First-principles data

TiO(SeO4) (C2/c) was studied in DFT-r2SCAN (remark: has imaginary modes; without LO-TO splitting), where its highest zone-center phonon frequency equals 1023 cm⁻¹.
Within DFT-r2SCAN, Y3ScZn (Cmcm) is found to have an elastic constant (C11) of 84.8 GPa, an elastic constant (C12) of 45.0 GPa, an elastic constant (C13) of 26.1 GPa, an elastic constant (C22) of 89.4 GPa, an elastic constant (C23) of 19.0 GPa and an elastic constant (C33) of 93.1 GPa.
Within r2SCAN+rVV10, TmNb2Al4 (I4/mmm) is found to have a formation energy of -0.47 eV per atom.
Within r2SCAN+rVV10, Pt3Sn (111)/β-NaFeO2-structured MgSiN2 (100) (remark: this method failed its lab check) is found to have a work of separation of 2.23 J/m² and a work of adhesion (at most twice the metal's surface energy) of 2.23 J/m².
When Mn3Si (Fm-3m) is measured, the band gap is 0 eV (a metal, no gap). Mn3Si (Pm-3n) was studied in r2SCAN+DMFT at 600 K with a fixed double counting, where its daylight transmittance of a metal's 10 nm film by DMFT equals 23 %, its paramagnet's gap in DMFT's optics equals 0.0 eV, its weight of the conductivity under 0.5 eV by DMFT, as a share of the bands' equals 72 %, its absorption coefficient at 5000 nm by DMFT equals 32.6 per μm, its reflectance at 5000 nm by DMFT equals 86 % and its solar absorptance of a flat surface by DMFT equals 36.9 %.
TiRu2Ni (I-4m2) was studied in GAM, where its density of states within about 0.2 eV of the Fermi level equals 1.074 states/eV per atom and its mean Fermi velocity equals 2.924 10⁵ m/s.
Within DFT-r2SCAN, Sc6PdP2S3 (C2/m) is found to have a states at the Fermi level of 0.44 per eV per atom.
CsTcBr6 (C2/m) was studied in DFT-HSE06, where its calculated band gap equals 0.00 eV.
Within DFT-r2SCAN, Zr3CoB7 (Cmcm) is found to have a mean Bader basin volume (Zr) of 12.3 Å³, a mean Bader basin volume (Co) of 9.5 Å³ and a mean Bader basin volume (B) of 9.0 Å³.
P-type transport in Bi7Ta3O18 (C2/m) was studied in DFT-HSE06, where its highest power factor over relaxation time (300 K) equals 4.0 ×10¹⁰ W/(m K² s), its highest power factor over relaxation time (600 K) equals 6.0 ×10¹⁰ W/(m K² s) and its highest power factor over relaxation time (900 K) equals 6.9 ×10¹⁰ W/(m K² s).
Within r2SCAN+rVV10, CrTaSe4 (P2/m) is found to have a net magnetic moment of 0.00 μB per atom.
Within DFT-r2SCAN, MgNiSb (Pnma) is found to have a quadrupole coupling size (Ni) of 6.42 MHz, a highest NQR line (Ni) of 3.36 MHz, a field gradient Vzz (Sb) of -4.18 ×10²¹ V/m², a field gradient's asymmetry (Sb) of 0.23, a quadrupole coupling size (Sb) of 54.8 MHz and a highest NQR line (Sb) of 16.3 MHz.
Within HSEsol, PbGe3 (P-4m2) is found to have a calculated band gap of 0.00 eV.
Within r2SCAN shifted to the HSE06 gap, Rb2LaHgF8 (P-1) is found to have a calculated onset above band gap of 0.38 eV, an onset of direct absorption at 10 per μm of 3.40 eV, a direct absorption at 589 nm of 0.00 per μm and an efficiency of an ideal solar cell 0.5 μm thick by direct absorption of 8.8 %.
Within DFT-r2SCAN, Rb2CuAuCl2Br4 (I4/mmm) is found to have a formation energy of -1.21 eV per atom.
InGa2AlAs4 (Amm2) was studied in DFT-r2SCAN, where its highest zone-centre vibration of the computed cell equals 353.0 cm⁻¹.
Within DFT-r2SCAN, wurtzite beryllium selenide is found to have a refractive indices for light polarised (across c) of 2.350 and a refractive indices for light polarised (along c) of 2.376.
Within r2SCAN+U+rVV10, TlPbVBr6 (P312) is found to have a Curie temperature of 4.7 K, a mean field temperature of 9.8 K, a Curie Weiss temperature of 9.8 K and a magnon bandwidth of 3.8 meV.
Holes in half-Heusler TiPtSn (F-43m) was studied in r2SCAN+SOC (remark: The undoped crystal's own electrons and holes change the coefficient by 10 μV/K or more up to 10¹⁸ per cm³ at 600 K and up to 10¹⁹ at 900 K, and the second set's often at heavier doping and lower temperature too. Those values hang on the gap, and on giving electrons and holes the same relaxation time), where its highest power factor over relaxation time (300 K) equals 11 ×10¹⁰ W/(m K² s), its highest power factor over relaxation time (600 K) equals 31 ×10¹⁰ W/(m K² s) and its highest power factor over relaxation time (900 K) equals 55 ×10¹⁰ W/(m K² s).
Within HSE06+SOC, cubic Ag2O (Pn-3m) is found to have a undoped Seebeck coefficient with scattering by density of states (600 K) of -560 μV/K and a undoped Seebeck coefficient with scattering by density of states (900 K) of -485 μV/K.
MgCdHg3Se5 (R3m) was studied in DFT-r2SCAN (remark: doubtful), where its mean lattice thermal conductivity at 300 K equals 0.965 W/(m K), its lattice thermal conductivity across the c axis at 300 K equals 1.203 W/(m K), its lattice thermal conductivity along the c axis at 300 K equals 0.489 W/(m K) and its mean lattice thermal conductivity at 300 K with a single isotope of each element equals 0.975 W/(m K).
HfZr3W8 (R3m) was studied in DFT-r2SCAN, where its plasma frequency equals 4.51 eV, its rms Fermi velocity equals 6.11 ×10⁵ m/s, its resistivity times mean free path equals 16.2 ×10⁻¹⁶ Ω m², its lowest plasma frequency equals 4.46 eV, its highest plasma frequency equals 4.53 eV and its resistivity times mean free path along best axis equals 16.0 ×10⁻¹⁶ Ω m².
Within DFT-r2SCAN, La2ZnTi2O8 (P-4m2) is found to have a rms displacement along one axis at 298 K (La) of 0.070 Å, a rms displacement along one axis at 298 K (Zn) of 0.091 Å, a rms displacement along one axis at 298 K (Ti) of 0.067 Å and a rms displacement along one axis at 298 K (O) of 0.088 Å.
Ac2OsO6 (P2_1/c) was studied in DFT-r2SCAN, where its energy above hull equals 6 meV/atom, its cohesive energy equals 6.21 eV/atom, its density equals 8.59 g/cm³ and its formation energy with spin-orbit coupling equals -2.635 eV/atom.